Calculated properties

r2SCAN gives RhTl3O6 (R-3, No. 148) an energy above hull of 0.0 meV/atom, a cohesive energy of 3.73 eV/atom, a states at Fermi level of 0.08 per eV per atom, an unenhanced Sommerfeld coefficient of 1.9 mJ/(mol K²), a density of 9.70 g/cm³ and a formation energy with spin-orbit coupling of -0.829 eV/atom. r2SCAN gives Pb2Li6O7 (P-1, No. 2) an isochoric heat capacity (50 K) of 40 J/(mol K), an isochoric heat capacity (100 K) of 110 J/(mol K), an isochoric heat capacity (200 K) of 230 J/(mol K), an isochoric heat capacity (298 K) of 291 J/(mol K), an isochoric heat capacity (600 K) of 350 J/(mol K) and an isochoric heat capacity (1000 K) of 364 J/(mol K). r2SCAN predicts that Ni17Ca2 (R-3m, No. 166) has an energy above hull of 14 meV/atom, a cohesive energy of 4.42 eV/atom, a states at Fermi level of 0.94 per eV per atom, an unenhanced Sommerfeld coefficient of 42.2 mJ/(mol K²) and a density of 7.62 g/cm³. r2SCAN predicts that Ir4SrB4 (P42/n, No. 86) has an energy above hull of 0.0 meV/atom, a cohesive energy of 6.65 eV/atom, a states at Fermi level of 0.51 per eV per atom, an unenhanced Sommerfeld coefficient of 10.89 mJ/(mol K²), a density of 12.75 g/cm³ and a formation energy with spin-orbit coupling of -0.513 eV/atom. r2SCAN predicts that Zn3Pt2La2 (C2/m, No. 12) has an energy above hull of 45 meV/atom, a cohesive energy of 4.20 eV/atom, a states at Fermi level of 0.45 per eV per atom, an unenhanced Sommerfeld coefficient of 7.35 mJ/(mol K²), a density of 9.86 g/cm³ and a formation energy with spin-orbit coupling of -0.804 eV/atom. PBEsol+DMFT at 600 K with a fixed double counting, paramagnetic gives V2CAs MAX phase a paramagnet's gap by DMFT of 0.0 eV, a mass enhancement by DMFT of 1.23, an electronic heat capacity coefficient γ by DMFT, per formula unit of 8.5 mJ/(mol K²), a largest instantaneous local moment along one axis by DMFT of 1.79 μB and a paramagnet's largest lasting local moment along one axis by DMFT of 0.14 μB. In the lab, it shows a band gap of 0 eV (MAX phase, a metal, no gap) and a Sommerfeld coefficient of 11.68 mJ/(mol K²) (MAX phase, low-temperature heat capacity). r2SCAN predicts that RuTaSi (Ima2, No. 46) has an energy above hull of 28 meV/atom, a cohesive energy of 6.99 eV/atom, a states at Fermi level of 0.58 per eV per atom, an unenhanced Sommerfeld coefficient of 4.14 mJ/(mol K²), a density of 11.82 g/cm³ and a formation energy with spin-orbit coupling of -0.681 eV/atom. As measured, RuTaSi (Ima2) has a Sommerfeld coefficient of 7.86 mJ/(mol K²) (at low temperatures, from the heat capacity, on a polycrystal). r2SCAN predicts that TaCoB (Pmmn) has an energy above hull of 9 meV/atom, a cohesive energy of 6.90 eV/atom, a states at Fermi level of 0.28 per eV per atom, an unenhanced Sommerfeld coefficient of 2.01 mJ/(mol K²), a density of 12.8 g/cm³ and a formation energy with spin-orbit coupling of -0.606 eV/atom. r2SCAN predicts that Pd2Sc2Si3 (Cmcm, No. 63) has an energy above hull of 30 meV/atom, a cohesive energy of 5.20 eV/atom, a states at Fermi level of 0.48 per eV per atom, an unenhanced Sommerfeld coefficient of 7.84 mJ/(mol K²) and a density of 5.60 g/cm³. PBEsol+DMFT predicts that MoWHg2N4 (P-6m2, No. 187) has an electronic heat capacity coefficient γ of 6.792 mJ/(mol K²). PBEsol+DMFT predicts that L10 PdPt (P4/mmm, No. 123) has an electronic heat capacity coefficient γ of 8.214 mJ/(mol K²). r2SCAN gives AgPdBa2 (P4/mmm, No. 123) an energy above hull of 35 meV/atom, a cohesive energy of 3.15 eV/atom, a states at Fermi level of 0.54 per eV per atom, an unenhanced Sommerfeld coefficient of 5.12 mJ/(mol K²) and a density of 6.51 g/cm³.